DFT results

Compound	Space group	System	Functional	Superconducting temperature by isotropic Eliashberg theory [K]	lab value
Al3Ge	Pm-3m	-	isotropic Eliashberg theory in r²SCAN	7.9	-
V5WSi2	P-4m2	-	isotropic Eliashberg theory in r²SCAN	16.9	-
C14 Laves phase ScTc2	P63/mmc	-	isotropic Eliashberg theory in PBEsol	18.8	superconducting temperature 10.9 K
Mo19Si5	Pmmm	spin-orbit: if heavy	isotropic Eliashberg theory in r²SCAN	2.1	-
ordered Cu3Ge0.5Si0.5	Fm-3m	-	isotropic Eliashberg theory in r²SCAN	0.0	-
Y6Ni2Pt	Immm	-	isotropic Eliashberg theory in r²SCAN	0.6	-